According to r2SCAN+rVV10, BaAs in P-6m2 has a gap slope with pressure of -14.3 meV/GPa, a calculated gap slope with log volume of 0.49 eV, a calculated least direct gap slope with log volume of 2.30 eV and a hydrostatic bulk modulus of 34.7 GPa.

At the r2SCAN, against HSE06's band edges level, the Bᵢ defect in cubic MgO in Fm-3m, cubic shows a defect's donor level, below the conduction-band bottom of 2.07 eV, a defect's acceptor level, above the valence-band top of 5.28 eV and a defect's deepest level, from the nearer band edge of 2.07 eV.

At the r2SCAN+rVV10 level, a Fm-3m silver(111)/Cmce BaSiN₂(010) stack (remark: this method failed a lab check: work of separation) shows a work of separation of 0.680 J/m².

According to HSE06, monoclinic KLuP₂O₇ in P2₁/c, monoclinic has a calculated least direct gap of 7.02 eV and a calculated band gap with spin-orbit coupling of 6.89 eV.

According to r2SCAN with HSE06 band edges, the Cuᵢ defect in tetragonal As₂O₅ (remark: further charges may be stable) has an emission width at 300 K (electron capture at charge +2) of 0.55 eV.

At the r2SCAN with spin–orbit coupling level, tetragonal MnNi₂Ir in I-4m2, tetragonal shows an orbital moments (spins along c, Mn) of 0.031 μB and an orbital moments (spins along a, Mn) of 0.051 μB.

According to r²SCAN, the 193Ir Mössbauer spectrum of Y2Rh3IrSi4 in P-4m2 has an isomer shift against Ir metal (Ir) of 0.18 mm/s.

According to r2SCAN+rVV10, C3H9N3O3 in P-1 has a volume of 9.0 Å³/atom. In the lab, it shows a volume of 9.51 Å³/atom (120 K, diffraction).

At the r2SCAN+rVV10 level, triclinic C₁₄H₂₈Al₄B₂Br₁₄N₄ in P-1, triclinic shows an energy above hull of 139 meV/atom, a cohesive energy of 4.10 eV/atom and a density of 2.51 g/cm³.

According to r2SCAN+rVV10, rhombohedral PtTe in R-3m, rhombohedral (calculated at 600 K) (remark: metallic, and in good metals electrons carry most of the heat; by r2SCAN, their part is 55 W/(m K) at 300 K; the lattice part leaves out scattering by electrons, so may be too high) has a lattice thermal conductivity of 4.2 W/(m K), an isotopically pure lattice thermal conductivity of 4.2 W/(m K), a lattice thermal conductivity in 100 nm grains of 2.9 W/(m K), a lattice thermal diffusivity of 2.4 mm²/s, an isochoric heat capacity of 1.79 MJ/(m³ K) and a heat capacity weighted anharmonic linewidth percent of frequency of 1.5.

At the r²SCAN level, orthorhombic Ba₃Mg₂In₉ in Immm, orthorhombic shows a field gradient Vzz (Mg) of 0.28 ×10²¹ V/m², a field gradient's asymmetry (Mg) of 0.55, a quadrupole coupling size (Mg) of 1.37 MHz and a highest NQR line (Mg) of 0.390 MHz.

At the r²SCAN level, tetragonal SrCu₂Ga₂ in P4/nmm, tetragonal shows a bulk modulus of 70 GPa.

According to r²SCAN, cubic Sr₄Ir₆O₁₉ in I23, cubic (remark: without LO-TO splitting) has a highest zone-center phonon of 718 cm-1.

At the PBEsol level, tetragonal NbRhPtPd in P4mm, tetragonal shows a density of states within about 0.4 eV of the Fermi level of 0.908 states/eV per atom.

At the r2SCAN+rVV10 level, monoclinic KNaAgCl₃ in P2₁/m, monoclinic shows an electron effective mass of 0.64 m_e.

At the r²SCAN level, Mo3Cr3Ge2 in Pmm2 shows a mean Bader basin volume (Mo) of 15.3 Å³, a mean Bader basin volume (Cr) of 11.5 Å³ and a mean Bader basin volume (Ge) of 16.0 Å³.

According to r²SCAN, hcp Eu in P63/mmc has a reflectance (450 nm) of 50 %, a reflectance (550 nm) of 49 %, a reflectance (633 nm) of 50 % and a reflectance (650 nm) of 50 %.

At the linear response in r2SCAN level, rock-salt TiN in Fm-3m shows an electron-phonon coupling λ of 0.75.

According to r2SCAN+rVV10 with HSE06 band edges, Cmcm BaZnOS(110) on P42/mnm TiO2(110) has a valence offset (film less substrate) of 1.00 eV and a conduction offset (film less substrate) of 1.01 eV.

According to HSE06, rhombohedral Ba₂Pd₆GeAs in R-3m, rhombohedral has a lowest optical phonon at the zone centre (negative if imaginary) of 51.36 cm⁻¹.

According to r2SCAN+rVV10 with HSE06 band edges, the V_{As} defect in monoclinic GeSi₂As₃ in C2/m, monoclinic (4i Wyckoff site with reduced coordinates (0.34, 0, 0.95)) (remark: further charges may be stable) has a unpaired electrons (charge 0) of 1, a unpaired electrons (charge -1) of 0.00 and a unpaired electrons (charge -2) of 1.

According to r2SCAN with the coupling to phonons, orthorhombic Pt₂PdSi in Cmcm, orthorhombic has a Sommerfeld coefficient γ in r2SCAN of 5.56 mJ/(mol K²).

At the r²SCAN level, tetragonal CaScSn₆ in P4/mmm, tetragonal shows a unscreened plasma energy of free electrons of 5.68 eV, a least unscreened plasma energy over polarisations of 5.52 eV, a lowest plasmon of 13.57 eV, a plasmonic quality −ε1/ε2 at 633 nm of 0.84, a sunlight absorbed by an opaque piece of 23 % and a daylight through a 10 nm film of 15 %.

According to r2SCAN+D3(BJ), rhombohedral In₃GaTe₂Se₂ in R3m, rhombohedral (remark: doubtful: the gap is so narrow that the bands may be inverted) has an electron effective mass of 0.13 m_e.